Computed values

Crystal, Space group, System, measured, Functional, Remark, Result
rhombohedral ordered Mg0.4Zn0.6S, "R3m, no. 160", shear strain of +2.25% between the [1-100] and [11-20] directions, -, GGA-PBEsol, -, calculated Eg^dir 2.234 eV
tetragonal Sc2CuSi2(211) slab, "P4/mbm, no. 127", -, -, r2SCAN meta-GGA, -, γ_surf 1.49 J/m2
orthorhombic BaSm2CuO5, "Pnma, no. 62", -, -, HSE06 hybrid DFT, 4f levels left out, calculated smallest valence-to-conduction band separation at the same k-point 3.72 eV
monoclinic SrCuSbTe3, "P21/m, no. 11", -, -, r2SCAN+rVV10 shifted to the HSE06 gap, -, static refractive index n(0) 3.55; electronic part of the relative permittivity (εel) 12.6; index of refraction n for 589 nm light 4.64; long-wavelength Δn 0.206; birefringence value (Δn) at λ = 589 nm 0.917; photon energy at which the direct absorption coefficient reaches 1 μm⁻¹ 1.53 eV
rhombohedral Ba3PtAu2Sb3, "R32, no. 155", -, -, HSE06 hybrid DFT, without LO-TO splitting, highest phonon wavenumber at q = 0 (without LO–TO splitting) 174 cm-1
AuCd-type MoIr, -, -, -, r2SCAN+SOC, -, average DOS within approximately ±0.2 eV of the Fermi level 0.669 states/eV per atom; mean Fermi speed 5.276 10⁵ m/s
La13Gd3O24, P1, -, -, HSE06 hybrid DFT, -, calculated smallest valence-to-conduction band separation at the same k-point 5.12 eV
SrCdBiI, R-3m, -, -, r2SCAN+rVV10, -, hull distance 13 meV atom⁻¹; cohesive energy (E_coh) 2.84 eV per atom; mass per unit volume 6.00 g cm⁻³; formation energy per atom including spin-orbit coupling -1.001 eV per atom
hexagonal gallium(III) selenide, "P6122, no. 178", -, "Ga2Se3 (Cc): bulk modulus 51 GPa (powder, high-pressure X-ray diffraction)", r2SCAN+rVV10, -, bulk elastic modulus 38 GPa
rhombohedral bismuth oxyfluoride, "R-3m, no. 166", -, "BiOF (matlockite (PbFCl) type, P4/nmm): band gap 3.6 eV", HISS, -, calculated band gap 5.02 eV
monoclinic ordered Sc2Se0.5S2.5, "C2/m, no. 12", "chlorine substitutional on sulfur (Cl_S), Wyckoff site 4i, x = 0.34, y = 0, z = 0.67", -, HSE06 hybrid DFT, -, donor level (0/+1) above Ev 0.97 eV; donor level (0/+1) below Ec 0.02 eV
cubic VPd2Al, "Fm-3m, no. 225", -, -, PBEsol+DMFT, not the ground state, maximum dynamically screened moment of a d shell in the paramagnetic state 2.392 μ_B; maximum equal-time d-shell moment 2.838 μ_B
triclinic Mn(C3H6O)2(SCN)2, "P-1, no. 2", -, -, r2SCAN+rVV10, -, electron density-of-states effective mass 8.0 m_0; effective DOS Nc (T = 300 K) 5.6e+20 per cm³; spacing of the two lowest conduction bands in the spin channel of the CBM 0.16 eV; hole effective mass mp* 4.4 m_0; hole DOS mass mdh 8.1 m_0; effective density of states at the valence band edge at 300 K 5.8e+20 per cm³
monoclinic Tl8Br4Cl3F, "C2/m, no. 12", -, -, r2SCAN+rVV10, -, number of 6s electrons per thallium atom in filled states 1.9; occupied Tl 6s band centre relative to the VBM -3.97 eV; number of 6p electrons per thallium atom in filled states 0.6; occupied Tl 6p band centre relative to the VBM -2.96 eV; number of 4p electrons per bromine atom in filled states 5.4; occupied Br 4p band centre relative to the VBM -2.12 eV
hexagonal PdCu15, "P-6m2, no. 187", -, -, GGA-PBEsol, -, mean atomic volume 11.6 Å^3/atom
orthorhombic SrMg2CrN4, "Pmn21, no. 31", -, -, r2SCAN meta-GGA, -, Sr phonon band center 138 cm-1; Mg phonon band center 310 cm-1; Cr phonon band center 408 cm-1; N phonon band center 508 cm-1
beta-HgS, F-43m, -, "HgS (F-43m): highest zone-centre phonon 177 cm⁻¹ (film, optical spectra)", PET-OMAD-S+D3(BJ) (machine-learned potential), without LO-TO splitting, highest phonon wavenumber at q = 0 (without LO–TO splitting) 183 cm-1
amorphous Mg56Cu23P21, -, -, -, r2SCAN meta-GGA, a learned potential made the glass; the alloy has partly unmixed, dens. 3.12 g cm⁻³
monoclinic AlICl6, "P21, no. 4", "interstitial chlorine (Cl_i), chemical potentials set by the host's decomposition products", -, r2SCAN+rVV10 with HSE06 band edges, "From another starting structure this defect rearranged the whole cell, so a lower form exists, its energies are upper limits, and its levels may be wrong", formation energy for EF in the middle of the band gap 1.01 eV
tetragonal CdSb2, "I4122, no. 98", -, -, HSE06 hybrid DFT, -, E_form -0.07 eV per atom
tetragonal BaPdAuSn2, "P4/nmm, no. 129", -, -, r2SCAN meta-GGA, -, distance between the nearest palladium and tin atoms 2.70 Å; distance between the nearest gold and tin atoms 2.81 Å; distance between the nearest barium and gold atoms 3.60 Å
tetragonal RhCu3Al4, "P4/mmm, no. 123", -, -, r2SCAN meta-GGA, -, interband imaginary permittivity ε″ at 0.5 eV 44; interband imaginary permittivity ε″ at 0.75 eV 38; interband imaginary permittivity ε″ at 1 eV 50; interband imaginary permittivity ε″ at 1.25 eV 44; interband imaginary permittivity ε″ at 1.5 eV 40; interband imaginary permittivity ε″ at 2 eV 24
tetragonal Th3IrO4H4, "P4/mmm, no. 123", -, -, HSE06 hybrid DFT, -, calculated band gap 0.00 eV
monoclinic magnesium metastannate, "P21/m, no. 11", "-2.4% uniaxial deformation along [010], cell otherwise fixed", -, PET-OMat-S (machine-learned potential), -, lowest zone-centre optic mode frequency (negative when imaginary) 87.60 cm-1
orthorhombic YCu6Al5, "Fddd, no. 70", -, -, r2SCAN meta-GGA, -, DOS at EF 0.18 per eV per atom
triclinic NbV3(PO4)6, "P1, no. 1", -, -, r2SCAN+U, -, effective density of states at the valence band edge at 300 K 6.1e+20 per cm³; spacing between the uppermost valence band and the next one of like spin 0.09 eV; energy distance to the opposite-spin VBM 1.08 eV
monoclinic zirconium molybdate, "C2/m, no. 12", interstitial oxygen (O_i), -, r2SCAN+rVV10 with HSE06 band edges, -, transition level (+3/+4) below Ec 3.90 eV; triple donor level (+2/+3) below Ec 3.58 eV; double donor level (+1/+2) above Ev 0.96 eV; double donor level (+1/+2) below Ec 3.33 eV
Sc3Pd2Ga4, C2/m, -, -, r2SCAN meta-GGA, -, perceptual lightness L* 76; a* value 1; CIELAB b* 7; chroma C* 7
MgZr3P, Pm-3m, -, -, r2SCAN meta-GGA, without LO-TO splitting, highest phonon wavenumber at q = 0 (without LO–TO splitting) 498 cm-1
rhombohedral trifluoramine oxide, "R3m, no. 160", -, -, HSE06+D3, -, mean atomic volume 16.9 Å^3/atom
monoclinic Be2Sn2AsP3, "C2, no. 5", -, -, "AMSET without the carriers' screening of phonons (r2SCAN's bands fitted to HSE06's, with spin-orbit coupling)", -, AMSET-calculated mobility at 600 K for a hole concentration of 10¹⁹ cm⁻³ 78 cm2/V·s
monoclinic SrZrSi2O7, "P21/c, no. 14", n-type carriers, -, r2SCAN + spin-orbit coupling, "The electrons are so heavy that they may hop rather than move in bands, which the calculation assumes", (S²σ/τ)_max at T = 300 K 4.3 ×10¹⁰ W/(m K² s)